Computed values

BLYP+SOC predicts that FeCo3Pt2 (space group P2/m) has a near-Fermi-level density of states (DOS, window half-width ≈ 0.2 eV) of 1.110 states/eV per atom, a largest atomic spin magnetic moment of 2.686 μ_B and a largest single-atom μ_orb (magnitude) of 0.073 μ_B. r2SCAN meta-GGA predicts that orthorhombic Ca2CuSi3 (space group Fmmm) has a DOS at EF of 0.13 per eV per atom. r2SCAN+rVV10 gives monoclinic C10H9Br4N3Pt (space group P21/m) an atomic volume of 13 Å³ per atom. r2SCAN meta-GGA predicts that tetragonal Ba2Pt4Ga3Sn (space group P-4m2) has a Ga 4p electron count per atom (filled states) of 2.2, a DOS-weighted average of E − EF over occupied Ga 4p states of -3.20 eV, a Sn 5s electron count per atom (filled states) of 1.5, a DOS-weighted average of E − EF over occupied Sn 5s states of -7.47 eV, a Sn 5p electron count per atom (filled states) of 2.8 and a DOS-weighted average of E − EF over occupied Sn 5p states of -3.27 eV. r2SCAN meta-GGA predicts that cubic HfRhZnAl (space group F-43m) has a bulk modulus B0 of 162 GPa. r2SCAN+rVV10 gives orthorhombic Mg6IrBi2 (space group Immm) a PDOS(EF) of iridium 5d orbitals per eV per atom of Ir of 0.15, a PDOS(EF) of bismuth 6s orbitals per eV per atom of Bi of 0.022 and a PDOS(EF) of bismuth 6p orbitals per eV per atom of Bi of 0.36. r2SCAN meta-GGA predicts that rhombohedral Pd4As3Se5 (space group R3) has a magnetization M of 0.0 μ_B/atom. r2SCAN meta-GGA gives cubic CrMn2Co (space group Fm-3m) (+2.4% (110) biaxial strain) a magnetization M of 2.8 μ_B/atom. r2SCAN meta-GGA predicts that orthorhombic Y2Se2S (space group Cmcm) has a Pugh ratio (K/G) of 2.14, a speed of sound (longitudinal) of 4.94 km/s, a S-wave velocity VS of 2.65 km/s, a vm of 2.96 km/s, a θD of 302 K and a κ_min of 0.67 W/m·K. HSE06 hybrid DFT gives K3PdO2 (space group Pnnm) a computed direct band gap of 1.88 eV. r2SCAN+rVV10 with HSE06 band edges gives Fd-3m Si(100) on P63/mmc MoS2(0001) a valence band step from MoS2 to Si of 0.261 eV and a conduction band step from MoS2 to Si of -0.0697 eV. r2SCAN meta-GGA predicts that trigonal Mg2Ir3Sb (space group P-3m1) (remark: metallic, and in good metals electrons carry most of the heat) has an electronic contribution to the thermal conductivity (WF law, PBEsol, 300 K) of 32 W/m·K, a Pugh ratio (K/G) of 2.62, a speed of sound (longitudinal) of 4.55 km/s, a S-wave velocity VS of 2.29 km/s, a vm of 2.57 km/s, a θD of 307 K and a κ_min of 0.82 W/m·K. r2SCAN meta-GGA predicts that Ba4AgIn (space group P4/mmm) has a mean atoms-in-molecules (AIM) charge on Ba of 0.79 e, a mean atoms-in-molecules (AIM) charge on Ag of -1.55 e and a mean atoms-in-molecules (AIM) charge on In of -1.60 e. r2SCAN+U gives Mn3NbO8 (space group Cc) a shortest Mn–O bond length of 1.84 Å and a shortest Nb–O bond length of 1.89 Å. r2SCAN+rVV10 predicts that CH7NO (space group Pbca) has an atomic volume of 7 Å³ per atom. When it is measured, the volume is 8.01 Å³/atom (4 K, diffraction). r2SCAN+U predicts that monoclinic Sr2CoSbO6 (space group C2/m) has a conduction-band density-of-states effective mass of 11 m_e, an effective density of states for electrons at T = 300 K of 8.8e+20 cm^-3, an energy distance to the next-lowest conduction band with the same spin orientation of 0.00 eV, a hole eff. mass of 1.1 m_e, a mdh* of 2.3 m_e and an effective valence band density of states (300 K) of 8.6e+19 cm^-3.